Calculated properties

[r2SCAN] Sc3Co2Ge7 in Cmmm: colour CIELAB (L*) = 80, colour CIELAB (a*) = 1, colour CIELAB (b*) = 1, colour CIELAB (C*) = 1
[r²SCAN+rVV10] Rb2ZrAs2 in P-4m2: computed band gap = 0.84 eV
[HSE06 with spin–orbit coupling] AlP0.0625Sb0.9375/InAs on InAs(001): electron barrier from the first layer into the second = -1.35 eV, hole barrier from the first layer into the second = 0.187 eV, computed first layer's gap = 1.46 eV, computed second layer's gap = 0.300 eV
[r2SCAN] Y4Rh2InGe4 in C2/m: electrons per atom (filled shells, Y 4d) = 2.1, band centre from the Fermi level (filled shells, Y 4d) = -2.43 eV, electrons per atom (filled shells, Rh 4d) = 8.3, band centre from the Fermi level (filled shells, Rh 4d) = -2.79 eV, electrons per atom (filled shells, In 5s) = 1.1, band centre from the Fermi level (filled shells, In 5s) = -6.00 eV
[r2SCAN] La4H11F in Cm: formation energy = -0.99 eV per atom
[r2SCAN] Ti3PdIn2 in P4/mmm: volume = 18.0 Å³ per atom
[r²SCAN+rVV10] C20H16N4O16Yb2 in P-1: volume = 9.6 Å³ per atom
[r²SCAN+rVV10] Zn2GaCr3Te8 in R-3m, T = 300 K: lattice thermal conductivity within one 100 nm grain (a) = 2.6 W/(m K), lattice thermal conductivity within one 100 nm grain (b) = 2.6 W/(m K), lattice thermal conductivity within one 100 nm grain (c) = 2.3 W/(m K)
[r2SCAN] ZrPd8Sn2 in C2/m: states at the Fermi level = 0.42 per eV per atom
[r2SCAN] K2DyPuO6 in Fm-3m (remark: 4f levels left out): energy above hull = 0.0 meV/atom, density = 6.32 g/cm³, net moment without 4f moments = 0.00 μB per formula unit
[PBE+D3] KCu3S2 in C2/m: volume = 17.1 Å³ per atom [measured: volume 18.23 Å³/atom (diffraction)]
[r2SCAN] Y4Fe3B6 in C2/m: elastic constant (C44) = 3.7 GPa, elastic constant (C55) = 32.2 GPa, elastic constant (C66) = 120 GPa, elastic constant (C15) = -20.3 GPa, elastic constant (C25) = 1.0 GPa, elastic constant (C35) = 25.7 GPa
[r²SCAN+U] copper manganite (CuMn2O4) in P4332: net magnetic moment = 0.29 μB per atom
[r2SCAN] Ba2Ir3AgSn4 in C222, Pb substituting for Sn (site 1 of 3), 1 in 12: lattice constant a = 6.715 Å, lattice constant b = 6.721 Å, lattice constant c = 10.72 Å, mean distance from the doped site to its 4 nearest neighbours = 2.781 Å, change in volume per atom = 0.569 %
[r²SCAN+rVV10] Ag(111) on AlF3(11−20) (remark: this method failed a lab check: a work of adhesion's change between two substrates): work of separation = 0.27 J/m², work of adhesion (at most twice the metal's surface energy) = 0.27 J/m², contact angle = 141 degrees
[r2SCAN] Nb3Sn on Si(001): interface energy = 0.49 J/m²